Hf2VS3Se3 (P3m1), on the lattice of Hf2SnS3Se3 by HISS -> largest atomic spin magnetic moment 1.337 μB
Cr3AgO8 (C2/m) by TASK -> largest atomic spin magnetic moment 2.834 μB, median optical transition energy E_med 3.303 eV
Ag2FeSnS4 (Fmm2) by GGA-PBEsol -> largest atomic spin magnetic moment 3.042 μB
MnNiPdO6 (P312) by B3LYP -> largest atomic spin magnetic moment 2.723 μB
Sr2FeNbO6 (C2/m), uniaxially strained by +2.4% along [010] by HISS (remark: not the ground state) -> largest atomic spin magnetic moment 4.242 μB, elastic strain energy 5.696 meV/atom, stress along the uniaxial loading direction (positive for tension) 6.168 GPa
LaIrCoO6 (P312) by HSE -> largest atomic spin magnetic moment 1.169 μB
MgLa2VO6 (R-3) by TASK -> largest atomic spin magnetic moment 1.044 μB
MgMn2GeO6 (R3) by OFR2 -> largest atomic spin magnetic moment 4.278 μB
baddeleyite (ZrO2), Ga atom occupying a Zr lattice site (Ga_Zr), 1 out of 8 by DD-RSH-CAM -> largest atomic spin magnetic moment 0.797 μB
BiNi2GaO6 (R3), -2.4% biaxial strain parallel to (11-20) by HSE -> largest atomic spin magnetic moment 1.688 μB, elastic strain energy 10.24 meV/atom, average in-plane stress (tensile positive) -6.712 GPa
NaCrSe2 (P-3m1), at 1.5 gigapascals by HSE -> largest atomic spin magnetic moment 3.142 μB; vs expt.: NaCrSe2 (R-3m) at ambient pressure: ordered moment = 2.36 μB (for Cr, powder neutron diffraction)
KHS (Pmc21), P substituting for S (site 2 of 2), 1 in 8 by optB88-vdW (remark: doubtful: differences from other cells or methods may come from unequal k-meshes, smearings or other settings) -> largest atomic spin magnetic moment 0.796 μB
Rb2MoOCl5 (I4mm), +2% biaxial strain parallel to (110) by r²SCAN -> largest atomic spin magnetic moment 0.876 μB, elastic strain energy 1.143 meV/atom, average in-plane stress (tensile positive) 0.387 GPa
V2Pt3S4Se6 (P3m1), -1.5% biaxial strain in the (0001) plane by HSE06+D3(BJ) -> largest atomic spin magnetic moment 1.349 μB
AmBr3 (P63/m) by r²SCAN -> largest atomic spin magnetic moment 6.040 μB
wolframite-type NiMoO4, 120° magnetic spiral by HSE -> largest atomic spin magnetic moment 1.683 μB, ΔE with respect to the FM-start solution -11.14 meV per Ni atom; vs expt.: NiMoO4 (C2/m): ordered moment = 1.62 μB (for Ni, 1.5 K, neutron powder diffraction)